{"formula": "La2Co3", "sg": "P-3m1", "xc": "DFT (PBE)", "maximum local moment m_max [μB]": 1.45, "Js [T]": 0.31, "absolute spin polarisation at the Fermi level [%]": 36, "energy advantage of parallel spin alignment over the best alternative arrangement [meV per magnetic atom]": 0.0, "lab value": "La2Co3 (Cmce): ordered moment = 0.35 μB (powder, for Co, neutron diffraction)"}
{"formula": "AlBP₂", "sg": "#160", "case": "biaxially strained by -1% in the (112̄0) plane", "xc": "DFT (PBEsol)", "Hill shear modulus [GPa]": 72.61, "VRH Young's modulus [GPa]": 179.9, "E(ε) − E(0) [meV per atom]": 2.854, "half-trace of the in-plane stress tensor (compression negative) [GPa]": -2.744, "ν (Hill average)": 0.239}